DFT results

compound, symmetry, system, theory, result, experiment
SrSiF6, P4_2/mcm, -, an estimate of Eu²⁺'s light (r2SCAN+U ΔSCF and a learned potential's force constants), estimated FWHM of the Eu²⁺ emission band at room temperature 120 meV, -
MgAlInS4, Imma, -, PET-OMAD-S (machine-learned potential), enthalpy of formation -1.03 eV/atom, -
AlRhCu6, P-6m2, -, PBEsol, wavenumber of the lowest-lying optical phonon at the Brillouin zone centre (negative if imaginary) 101.0 cm⁻¹; basal-plane ρe-ph at room temperature 13.66 μΩ·cm; phonon contribution to the c-axis resistivity at room temperature 4.830 μΩ·cm; electron-phonon mass enhancement parameter λ 0.182; electron mean free path at room temperature 15.29 nm, -
W2Se3S, Cm, "sheet, 1 layer", PBE+D3(BJ), cleavage energy 0.56 J/m², -
Ti2RuBeP2, Pmc2_1, -, r2SCAN+rVV10, enthalpy of formation -0.98 eV/atom, -
hexagonal close-packed Sr, -, -, PBEsol, atomic volume 52.3 Å3/atom, Sr (Fm-3m): volume = 56.32 Å³/atom (diffraction)
antifluorite K2S, -, -, r2SCAN+rVV10, volumetric mass density 1.84 g/cm3; ΔE vs. competing phases -173 meV/atom; cohesive energy per atom 2.91 eV/atom, "density = 1.74 g/cm³, cohesive energy = 199.9 kcal/mol"
PbF2, P-62c, -, r2SCAN, enthalpy of formation -2.55 eV/atom, "PbF2 (orthorhombic, Pnma): formation enthalpy = -664 kJ/mol"
NiPt3Al4, Im-3m, -, PBEsol, enthalpy of formation -0.87 eV/atom, -
rock-salt AgCl, Fm-3m, -, PBE, atomic volume 22.1 Å3/atom, volume = 21.33 Å³/atom (diffraction)
ScAl3, Pm-3m, constrained to the RhAl3 lattice, PBEsol, electron-phonon mass enhancement parameter λ 0.136; electron mean free path at room temperature 36.82 nm, -
BF3, Cmcm, -, optB86b-vdW, volumetric mass density 2.06 g/cm3; ΔE vs. competing phases 12 meV/atom, "BF3 (phase not stated): density = 1.87 g/cm³ (143 K, solid, relative density)"
Li2BaMn2As3, P-4m2, -, r2SCAN, volumetric mass density 4.70 g/cm3; cohesive energy per atom 3.36 eV/atom; Fermi-level density of states 0.209 per eV per atom, -
La2TaON3, I4mm, -, r2SCAN, "high-frequency dielectric constant 8.34; lowest optic-mode frequency ω_opt,min 65 cm⁻¹; maximum zone-center phonon frequency with LO-TO splitting 773 cm⁻¹; greatest of the three principal refractive indices 2.99; largest principal Born effective charge of Ta 9.06 e", -
CaIrH3, Pm-3m, -, r2SCAN, ΔE vs. competing phases 85 meV/atom; Fermi-level density of states 0.15 per eV per atom, -
Ti2ZnO, P6_3/mmc, -, PBE, volumetric mass density 5.60 g/cm3; ΔE vs. competing phases 67 meV/atom; cohesive energy per atom 5.02 eV/atom; Fermi-level density of states 0.42 per eV per atom, -